Reported measurements

compound	conventional cell volume (measured) [Å³]
SiP2 (Pa-3, 12 atoms per cell, diffraction)	183.3
Ag2Se (P212121, Z = 4, powder X-ray diffraction)	239.1
Cr2CdO4 (Fd-3m, Z = 8, diffraction)	628.8
K2B4O7 (P-1, Z = 4, diffraction)	620
Sr2I2O (Ibam, Z = 4, re-indexing of a published X-ray powder pattern)	628.1
EuAg2 (Imma, 12 atoms per cell, diffraction)	296.2
Sr5As3H (P63/mcm, 18 atoms per cell, diffraction)	502.8
RbScB4H16 (Pbcm, 88 atoms per cell, 293 K, diffraction)	962
CrF4 (C2/c, Z = 16, diffraction)	993.4
FeSi2 (Cmce, 48 atoms per cell)	604
UAs2 (P4/nmm, 6 atoms per cell, diffraction)	126.9
LaRh2As2 (tetragonal, P4/nmm, 10 atoms per cell)	183.6